First-principles data

[PBE] SrYHg2 intermetallic (Fm-3m, cubic): volume = 28.6 Å³/atom
[WC] half-Heusler NiScSb, -1.2% strain applied along the [001] axis: volume = 18.2 Å³/atom
[r²SCAN] LaLuO3 (lanthanum lutetium oxide) (P-6m2, hexagonal): volume = 20.0 Å³/atom
[PBE+D3(BJ)] SnCa6GeO2 (P4/mmm, tetragonal), -1.2% equibiaxial strain in (001): volume = 20.8 Å³/atom
[PBE] Tl2SiF6 (Fm-3m, cubic): volume = 17.7 Å³/atom
[r²SCAN] ErAl2Si2 (erbium aluminum silicide) (P-3m1, trigonal): volume = 19.6 Å³/atom
[r²SCAN] Y2ZnGe (yttrium zinc germanide) (Pmc21, orthorhombic): volume = 23.2 Å³/atom
[r²SCAN] CsBiRe2O9 (P-1): volume = 19.1 Å³/atom
[r²SCAN] Li2MgCl4 (lithium magnesium chloride) (R-3, rhombohedral): volume = 26.1 Å³/atom
[PBE+D3(BJ)] AlBP2 (P-4m2, tetragonal), at a pressure of 5 GPa: volume = 14.9 Å³/atom
[r²SCAN] M'-TaYO4: volume = 12.3 Å³/atom [measured: volume 12.25 Å³/atom (diffraction)]
[r²SCAN] SrAl2Si2 (strontium aluminum silicide) (P-3m1, trigonal): volume = 22.6 Å³/atom
[PBE] KCuMnS2 (potassium copper manganese sulfide) (I-4m2, tetragonal): volume = 20.5 Å³/atom
[r2SCAN+D4] B3N3Cl6 (R3, rhombohedral): volume = 18.7 Å³/atom
[PBEsol] AuGa2 (Fm-3m), +1.2% uniaxial strain along [001]: volume = 18.8 Å³/atom [measured: unstrained AuGa2 (Fm-3m): volume 18.57 Å³/atom (diffraction)]
[r²SCAN] ScH2 (scandium hydride) (Pnma, orthorhombic): volume = 8.8 Å³/atom [measured: ScH2 (Fm-3m): volume 9.12 Å³/atom (diffraction)]
[r2SCAN+rVV10] AgFeCrF7 (silver iron chromium fluoride) (Cc, monoclinic): volume = 12.4 Å³/atom
[r2SCAN+rVV10] MgSiO4H2 (P21/c, monoclinic): volume = 7.0 Å³/atom
[r2SCAN+rVV10] In2Sn17 intermetallic (R3, rhombohedral): volume = 34.8 Å³/atom
[PBE] ZrO2 (zirconium oxide) (P42/nmc, tetragonal), +1% strain applied along the [110] axis: volume = 11.5 Å³/atom [measured: unstrained ZrO2 (P42/nmc): volume 11.13 Å³/atom (diffraction)]
[r2SCAN+rVV10] 1T-TiSe2 (P-3m1): volume = 22.1 Å³/atom [measured: volume 21.60 Å³/atom (diffraction)]
[MACE-MPA-0 (machine-learned potential)] ordered W0.25Mo0.75 (P4/mmm, tetragonal): volume = 15.8 Å³/atom
[r²SCAN] Na2TiMo2O9 (sodium titanium molybdenum oxide) (P3c1, trigonal): volume = 12.0 Å³/atom
[r2SCAN+D3] Cu2SiSe3 (Cc): volume = 20.3 Å³/atom